First-principles data

Na2HgSnSe2S2 in C2 by GGA-PBEsol -> calculated energy band gap 1.27 eV
Ca₂Sr₂IrO₆ in R3̄c, #167, random solid solution by HSE -> calculated energy band gap 1.37 eV
SiS₂ in P2₁/c, #14 by GW (G₀W₀@r²SCAN) -> calculated energy band gap 4.87 eV
Sc10Ti13N27 in Cm by r²SCAN -> calculated energy band gap 0.00 eV
rhombohedral CuFeO₂ by B3LYP -> calculated energy band gap 2.15 eV [lab value: band gap = 1.5 eV (delafossite)]
LaYFe₂CSi₂ in Cm, #8, uniaxially strained by -2.4% along [010] by HSE -> calculated energy band gap 0.00 eV
tantalum selenide TaSe₂ in R3̄m, #166 by HSE -> calculated energy band gap 0.00 eV [lab value: TaSe2 (P63/mmc): band gap = 0 eV (a metal, no gap)]
Fr2SCl6 in Fm-3m by HSE -> calculated energy band gap 3.03 eV
RbZn2Cl5 in C2 by DFT-LDA -> calculated energy band gap 3.88 eV
strontium tantalum vanadium oxide SrTa₂V₂O₁₁ in Cm, #8 by HSE -> calculated energy band gap 4.22 eV
Tb₂RuOsP₂O₂ in P4̄m2, #115 by HSE (remark: 4f levels left out) -> calculated energy band gap 0.00 eV
zirconium titanium sulfide ZrTiS₆ in Pm, #6, sheared by +5.4% between the [010] and [001] axes by r²SCAN+D3(BJ) -> calculated energy band gap 0.86 eV
palladium gallium telluride Pd₈Ga₂Te in Imma, #74 by r²SCAN -> calculated energy band gap 0.00 eV
strontium mercury fluoride SrHg₄F₁₀ in I4/m, #87 by HSE -> calculated energy band gap 3.49 eV
Ta4Ge in P21/c by r²SCAN -> calculated energy band gap 0.00 eV
intermetallic Sr₃Hf₂TiPt₆ in Cmmm, #65 by HSE -> calculated energy band gap 0.00 eV